First-principles data

## Sr2La2MgMnO8 in C2/m, #12
r²SCAN+U results
mean Bader basin volume (Sr): 16.2 Å³
mean Bader basin volume (La): 17.9 Å³
mean Bader basin volume (Mg): 4.2 Å³
mean Bader basin volume (Mn): 6.6 Å³
mean Bader basin volume (O): 13.3 Å³

## Rb2NiPdCl6 in Fm-3m, #225
r²SCAN+U results
highest NQR line (Cl): 18.9 MHz

## CsRbNiC2 in P-6m2, #187
PBEsol results
remark: doubtful
hole mass (harmonic mean over directions): 0.380 m_e

## wurtzite-kesterite silver zinc tin sulfide
r2SCAN results
volume: 23.0 Å³/atom

## BaAg2O2 in I4_1/amd, #141, O-site N
r²SCAN with HSE06 band edges results
transition level above valence band (+1/0): 0.73 eV
transition level below conduction band (+1/0): 2.33 eV
transition level above valence band (0/-1): 1.54 eV
transition level below conduction band (0/-1): 1.52 eV

## CsTi3Si2O(PO4)6 in C2/c, #15
r²SCAN+U results
volume: 14.0 Å³/atom
experimental value: CsTi3Si2O(PO4)6 (P-31c): volume = 13.62 Å³/atom (diffraction)

## Ba4Mo3O10 in C2/m, #12
r²SCAN+U results
density: 6.70 g/cm³

## Ba5Ca in C2/m, #12
r2SCAN results
mean Bader charge (Ba): 0.21 e
mean Bader charge (Ca): -1.04 e

## Sc3ZnO in Cmcm
r2SCAN results
phonon-limited resistivity at 300 K: 52.0 μΩ cm

## BaCuCrTe3 in P2_1/m, #11
r²SCAN+rVV10 results
shear modulus: 22.8 GPa
Young's modulus: 57.8 GPa
Poisson ratio: 0.27
density: 6.25 g/cm³
hydrostatic bulk modulus: 39.7 GPa
universal anisotropy index: 1.9

## TiSi2(010) (Cmcm)/RuGa2(010) (Fddd) junction
r²SCAN+rVV10 results
shortest distance across: 2.34 Å
interface dipole: -0.49 eV

## HfPtGa in P-6m2
r2SCAN results
lowest optical phonon at the zone centre (negative if imaginary): 90.99 cm⁻¹

## VMoIrCu in Pmmm
PET-OMat-S (machine-learned potential) results
volume: 13.8 Å³/atom

## RbMnFeCl5 in C2/c, #15
r²SCAN+U+rVV10 results
energy of formation: -1.62 eV/atom

## orthorhombic LaYO3 in Pnma, Zr on La's site
r²SCAN with HSE06 band edges results
unpaired electrons (charge +1): 0.00
unpaired electrons (charge 0): 1
unpaired electrons (charge -1): 0.00
unpaired electrons (charge -2): 1
unpaired electrons (charge -3): 0.00

## NaBeH3 in P2_1/c, #14
r²SCAN shifted to the HSE06 gap results
onset of direct absorption at 1 per μm: 6.04 eV
calculated onset above band gap: 0.15 eV
onset of direct absorption at 10 per μm: 6.15 eV
direct absorption at 589 nm: 0.00 per μm
efficiency of an ideal solar cell 0.5 μm thick by direct absorption: 0.0 %

## RuAlSi in P-1, #2
r2SCAN results
states at the Fermi level: 0.097 per eV per atom

## Y2CuGe4O12 in P-1
r²SCAN+U+rVV10 results
bulk modulus: 97 GPa

## ZrCoNiZn in F222, +1.5% biaxial strain in the (110) plane
PBEsol+DMFT results
largest lasting moment of a d shell in the paramagnet: 0.275 μB
largest instantaneous moment of a d shell: 1.429 μB
mass enhancement of the quasiparticles: 1.373

## yttrium oxybromide (YOBr) in R-3m, #166
r²SCAN+D3(BJ)-ATM results
energy of formation: -3.35 eV/atom

## Ag3InF8 in P1, #1
r2SCAN results
bulk over shear modulus: 3.60
longitudinal sound speed: 3.07 km/s
transverse sound speed: 1.38 km/s
mean sound speed: 1.56 km/s
Debye temperature: 180 K
minimum lattice thermal conductivity: 0.49 W/(m K)

## Zr2RuGe2 in P4/mbm
HSEsol results
density of states within about 0.2 eV of the Fermi level: 0.229 states/eV per atom

## CaIr2Ge2 in I4/mmm
r2SCAN results
bulk modulus: 131 GPa

## TaNiSi (210) in Pnma, #62
the study of adsorption in HSE06+D4 (starting from r²SCAN's structures) results
adsorption energy of H by HSE06+D4: -0.99 eV

## Hf3Mn2Al in P4/mmm, #123
r2SCAN results
colour CIELAB (L*): 80
colour CIELAB (a*): -4
colour CIELAB (b*): 0.00
colour CIELAB (C*): 4

## Sr5BiNi2O10 (103) in I4/mmm, #139, terminated by Ni over O
r2SCAN results
work function: 4.01 eV

## ScBiS3 in R3c, #161, -0.8% uniaxial strain along [1-100]
r2SCAN results
remark: without LO-TO splitting
top optical phonon: 342 cm-1

## Ba0.5Pb0.5TiO3/SrTiO3 on SrTiO3(001)
a dielectric-dependent hybrid + spin-orbit coupling results
hole barrier from the first layer into the second: 0.791 eV
calculated first layer's gap: 2.465 eV
calculated second layer's gap: 3.447 eV

## Ba2LaMoO6 in P2_1/c, #14
r²SCAN+U results
mean Bader charge (Ba): 1.58 e
mean Bader charge (La): 2.08 e
mean Bader charge (Mo): 2.67 e
mean Bader charge (O): -1.32 e

## vanadium(III) bromide (VBr3) in P-1, #2
r²SCAN+U+rVV10 results
field gradient Vzz (V): -8.23 ×10²¹ V/m²
field gradient's asymmetry (V): 0.05
quadrupole coupling size (V): 10.3 MHz
highest NQR line (V): 2.22 MHz

## SrTi2Pt2 in I4/mmm
r2SCAN results
shear modulus: 43.7 GPa
Young's modulus: 116 GPa
Poisson ratio: 0.32
density: 9.10 g/cm³
hydrostatic bulk modulus: 108 GPa
universal anisotropy index: 0.16

## Mg5PtIn in P4/mmm, #123
r2SCAN results
resistivity times mean free path along worst axis: 15.1 ×10⁻¹⁶ Ω m²